Simulation summary

[LAK] W-Zn-Al compound WZnAl2 (I-4m2, #119): average volume per atom = 14.8 Å³ per atom
[r²SCAN+D3(BJ)] V5Se2S2 (C2/m), +1.2% biaxial strain in the (001) plane: average DOS within approximately ±0.2 eV of the Fermi level = 0.662 states/eV per atom
[DFT-PBEsol] magnetite (Fe3O4) (Fd-3m, #227), +1% uniaxial strain along [110]: computed electronic band gap = 0.00 eV
[r²SCAN+rVV10] Fd-3m Si(100) on R-3m CaCN2(01-12): work per unit area to separate the interface into two free surfaces = 0.833 J/m^2, minimum atom–atom distance between film and substrate = 1.93 Å, dipole potential step across the interface = 2.45 eV
[HSE06 + spin-orbit coupling] barium lanthanum silver selenide (BaLaAgSe3) (Cmcm, #63), holes: thermoelectric power at 600 K and a carrier density of 1e+18 cm⁻³ = 595 μV/K, thermoelectric power at 600 K and a carrier density of 1e+19 cm⁻³ = 398 μV/K, thermoelectric power at 600 K and a carrier density of 1e+20 cm⁻³ = 212 μV/K, thermoelectric power at 600 K and a carrier density of 1e+21 cm⁻³ = 77 μV/K
[r²SCAN+U] orthorhombic RbFeO2: Rb 4p orbital occupancy per atom = 6.0, mean energy of the filled rubidium 4p states measured from the valence band edge = -9.90 eV, Fe 3d orbital occupancy per atom = 5.8, mean energy of the filled iron 3d states measured from the valence band edge = -4.47 eV, O 2p orbital occupancy per atom = 5.2, mean energy of the filled oxygen 2p states measured from the valence band edge = -1.94 eV
[r²SCAN+U] FeOF (Pmc21): N_V (300 K) = 9e+19 per cm³, splitting between the top valence band and the next same-spin band = 0.00 eV, absolute VBM↑–VBM↓ separation = 0.09 eV
[DFT-PBEsol] strontium titanium oxide (Sr4Ti3O10) (I4/mmm, #139), +1.6% biaxial strain in the (110) plane, other dimensions held: computed electronic band gap = 1.81 eV; vs expt.: Sr4Ti3O10 (I4/mmm): band gap = 3.39 eV (film, 49.3 nm, in the basal plane, ellipsometry and reflectivity)
[r²SCAN+rVV10] ordered SBr0.5Cl0.5 (P1, #1): distance to the convex hull = 25 meV per atom, cohesive energy per atom = 2.37 eV/atom, density = 2.51 g/cm³
[HSE06 + spin-orbit coupling] Ba5BiSbO2 (P4/mmm, #123): Seebeck coefficient at zero doping and T = 300 K = -49 μV/K, Seebeck coefficient at zero doping and T = 600 K = -42 μV/K, Seebeck coefficient at zero doping and T = 900 K = -54 μV/K
[DFT (r2SCAN)] Sc-Ti-Cu-Zn compound ScTiCu4Zn2 (P4/mmm, #123): shortest Cu–Zn bond length = 2.56 Å, shortest Ti–Cu bond length = 2.56 Å, shortest Sc–Cu bond length = 2.67 Å
[DFT (r2SCAN)] SrLa7Cu3ZnO16 (P1, #1): bulk modulus B = 133 GPa
[hybrid DFT (HSE06)] silver niobium fluoride (AgNb2F12) (P-1, #2): high-frequency dielectric constant = 2.44, optical index n = 1.56, Δn = 0.086, optical reflectivity at photon energies below E_g = 0.048, α_e = 16.2 Å³ per formula unit
[DFT (r2SCAN)] Cd/AlSb(110) metal-semiconductor junction: areal energy density of the interface = 0.505 J/m^2
[DFT (r2SCAN)] Ca2ZrTiGe2O10 (P-1, #2): frequency of the most intense IR-active phonon = 485 1/cm, integrated IR intensity (strongest peak) = 2114 km/mol, total infrared intensity = 17786 km/mol, highest LO frequency of the IR-active modes = 861 1/cm
[r²SCAN+D3(BJ)] NaLiAg2HfS4 (P-42m): highest phonon frequency at q = 0 for the cell used in the calculation = 461.0 1/cm, ΔE_mix vs. P-43m NaAg3HfS4 and P-43m NaLi3HfS4 = -6.985 meV per atom